Simulation summary

| Crystal | Symmetry | System | measured | Functional | Result |
|---|---|---|---|---|---|
| GdOCl | P4/nmm | - | formation enthalpy -981.5 kJ/mol (solution calorimetry in 1.000 N HCl) | r²SCAN | formation energy per atom -3.38 eV per atom |
| Ir6Al2B | Fm-3m | - | - | r²SCAN | theoretical bandgap 0.00 eV |
| triclinic C15H11MnN12 | #2 | - | - | r2SCAN+rVV10 | mean Bader effective charge QB of Mn 1.70 e; mean Bader effective charge QB of C 0.21 e; mean Bader effective charge QB of N -0.50 e; mean Bader effective charge QB of H 0.10 e |
| KTeS3 | P-1 | - | - | r2SCAN+rVV10 | density of states effective mass for electrons 1.0 m0; effective conduction band density of states (300 K) 2.5e+19 cm⁻³; energy of the next conduction band above the lowest one 0.24 eV; effective mass of a hole (m*h) 2.6 m0; hole DOS mass mdh 4.4 m0; NV (300 K) 2.3e+20 cm⁻³ |
| Sr2Zn2O2SeS | P3m1 | La on Sr's site, site 1a at 0 0 0, in the growth that favours it most | - | r2SCAN with HSE06 band edges | defect formation energy with EF halfway between the VBM and CBM -0.28 eV |
| rhombohedral BeCuCo3Si3 | #146 | - | - | r²SCAN | modulus of rigidity (G) 112 GPa; Young's modulus E 286 GPa |
| Ti0.625Ir0.375O2 | #61 | random alloy | - | r²SCAN | formation energy per atom -2.32 eV per atom |
| rhombohedral BaCs2P2O6 | #166 | - | - | r²SCAN | compression modulus 57 GPa |
| tetragonal YBaF5 | #123 | - | - | r²SCAN | modulus of rigidity (G) 50.3 GPa; Young's modulus E 128 GPa; Poisson's coefficient ν 0.28; ρ 5.40 g/cc; bulk modulus B 93.6 GPa; universal elastic anisotropy (AU) 0.13 |
| rhombohedral BiBa2Br | #166 | - | - | r2SCAN+rVV10 shifted to the HSE06 gap | long-wavelength limit of the optical refractive index n∞ 2.63; electronic dielectric constant 6.90; optical constant n at 589 nm 3.03; birefringence in the long-wavelength limit 0.021; optical birefringence at 589 nm 0.145; direct absorption onset at α = 1 μm⁻¹ 1.45 eV |
| K5AsS4Br2 | Amm2 | - | - | r2SCAN+rVV10 shifted to the HSE06 gap | direct absorption onset at α = 1 μm⁻¹ 3.89 eV; theoretical onset–gap separation (E_onset − E_gap) 0.50 eV; direct absorption onset at α = 10 μm⁻¹ 4.35 eV; α at 589 nm (direct transitions only) 0.00 per μm; ideal solar cell efficiency η (thickness L = 0.5 μm, direct absorption) 0.4 % |
| hexagonal SnCuMg | #189 | - | - | r²SCAN | ε′(633 nm) -4.9; imaginary dielectric function ε2(633 nm) 22 |